Task: estimate the PBEsol+DMFT result for CaPRh (P-6m2, No. 187).
Answer: electronic specific-heat coefficient γ 5.247 mJ/(mol K²)

Q: What does PBEsol+DMFT give for corundum-type V2O3 (R-3c)?
A: The electronic specific-heat coefficient γ is 79.20 mJ/(mol K²).

Task: estimate the PBEsol+DMFT result for Ag4AuNi (P4/mmm, No. 123).
Answer: electronic specific-heat coefficient γ 9.930 mJ/(mol K²)

Q: What does PBEsol+DMFT give for zinc-blende nickel mononitride (NiN) (fixed MnN cell)?
A: The electronic specific-heat coefficient γ is 4.980 mJ/(mol K²).

Task: estimate the PBEsol+DMFT result for CoRu5 (P4/mmm, No. 123).
Answer: electronic specific-heat coefficient γ 23.748 mJ/(mol K²)

Q: What does PBEsol+DMFT give for BNbRh3 (Pm-3m, No. 221)?
A: The electronic specific-heat coefficient γ is 21.810 mJ/(mol K²).

Task: estimate the PBEsol+DMFT result for Al8Co4Ir3Rh (P4/mmm, No. 123).
Answer: electronic specific-heat coefficient γ 21.95 mJ/(mol K²)

Task: estimate the PBEsol+DMFT result for Co4Mo (C2/m, No. 12).
Answer: electronic specific-heat coefficient γ 49.570 mJ/(mol K²)

Q: What does PBEsol+DMFT give for NbW3Se6Te2 (P-6m2)?
A: The electronic specific-heat coefficient γ is 19.88 mJ/(mol K²).

Task: estimate the PBEsol+DMFT result for BaNiO6SbSr (F-43m, No. 216) (biaxially strained by +2% in the (001) plane, cell otherwise fixed).
Answer: electronic specific-heat coefficient γ 12.50 mJ/(mol K²)

Q: What does PBEsol+DMFT give for Mg2PdNi (P4/mmm)?
A: The electronic specific-heat coefficient γ is 3.456 mJ/(mol K²).

Q: What does PBEsol+DMFT give for As3BaMn3(0001) surface (P63/m, No. 176) (thickness t = 10.2 Å)?
A: The electronic specific-heat coefficient γ is 65.093 mJ/(mol K²).

Task: estimate the PBEsol+DMFT result for AlB2-type vanadium diboride (VB2) (P6/mmm, No. 191) (applied [0001]–[1-100] shear of +3%).
Answer: electronic specific-heat coefficient γ 3.573 mJ/(mol K²)
Experimentally, VB2 (P6/mmm) has a Sommerfeld coefficient of 3.99 mJ/(mol K²) (from the heat capacity, on a strongly textured, nearly single-crystalline sample).

Q: What does PBEsol+DMFT give for Cu2Ni3(10-11) surface (R-3m, No. 166) (thickness t = 4.3 Å)?
A: The electronic specific-heat coefficient γ is 134.40 mJ/(mol K²).

Task: estimate the PBEsol+DMFT result for ruthenium monoboride (RuB) (I41md, No. 109).
Answer: electronic specific-heat coefficient γ 3.414 mJ/(mol K²)

Q: What does PBEsol+DMFT give for Co2Sn3Zr3 (P-62m, No. 189)?
A: The electronic specific-heat coefficient γ is 19.192 mJ/(mol K²).

Task: estimate the PBEsol+DMFT result for AgAl4CuNiPt (Pmmm, No. 47).
Answer: electronic specific-heat coefficient γ 4.304 mJ/(mol K²)

Task: estimate the PBEsol+DMFT result for Sn3CuNi2 (R-3c).
Answer: electronic specific-heat coefficient γ 6.786 mJ/(mol K²)

Q: What does PBEsol+DMFT give for nickel subsulfide (Ni3S2) (R32, No. 155)?
A: The electronic specific-heat coefficient γ is 7.725 mJ/(mol K²).
In experiments on it, the Sommerfeld coefficient is 8.1 mJ/(mol K²) (at low temperatures, by heat-pulse calorimetry).

Task: estimate the PBEsol+DMFT result for CdI2-type titanium ditelluride (TiTe2).
Answer: electronic specific-heat coefficient γ 3.813 mJ/(mol K²)

Q: What does PBEsol+DMFT give for HfSb2VZr5 (Amm2, No. 38)?
A: The electronic specific-heat coefficient γ is 16.425 mJ/(mol K²).

Q: What does PBEsol+DMFT give for GeNi3Pd2Si3(010) surface (Amm2, No. 38) (thickness t = 5.4 Å)?
A: The electronic specific-heat coefficient γ is 16.776 mJ/(mol K²).

Task: estimate the PBEsol+DMFT result for MoN2Ta(11-20) surface (P-3m1, No. 164) (thickness t = 4.3 Å).
Answer: electronic specific-heat coefficient γ 7.488 mJ/(mol K²)

Q: What does PBEsol+DMFT give for Ni3Zn (I4/mmm, No. 139) (fixed NbNi3 cell)?
A: The electronic specific-heat coefficient γ is 33.544 mJ/(mol K²).

Q: What does PBEsol+DMFT give for C5MoSi3Ta (P3m1, No. 156)?
A: The electronic specific-heat coefficient γ is 5.92 mJ/(mol K²).

Task: estimate the PBEsol+DMFT result for cubic perovskite NbO3Sr (Pm-3m, No. 221) (+1.6% (111) biaxial strain).
Answer: electronic specific-heat coefficient γ 4.325 mJ/(mol K²)

Q: What does PBEsol+DMFT give for D022 Pt3V (+1.2% (001) biaxial strain)?
A: The electronic specific-heat coefficient γ is 14.672 mJ/(mol K²).

Q: What does PBEsol+DMFT give for Al3Mo2 (I4/mmm, No. 139)?
A: The electronic specific-heat coefficient γ is 6.585 mJ/(mol K²).

Q: What does PBEsol+DMFT give for FeMnNb4Ta4 (Cmmm, No. 65)?
A: The electronic specific-heat coefficient γ is 22.29 mJ/(mol K²).

Task: estimate the PBEsol+DMFT result for Heusler AlNi2Ta (+0.5% (001) biaxial strain).
Answer: electronic specific-heat coefficient γ 5.532 mJ/(mol K²)
As measured, unstrained AlNi2Ta (Heusler, Fm-3m) has a Sommerfeld coefficient of 10.008 mJ/(mol K²).

Q: What does PBEsol+DMFT give for Ti4ZnSiC2 (P-6m2)?
A: The electronic specific-heat coefficient γ is 9.048 mJ/(mol K²).

Q: What does PBEsol+DMFT give for Ag2Ti3VZr6 (I4mm, No. 107)?
A: The electronic specific-heat coefficient γ is 42.18 mJ/(mol K²).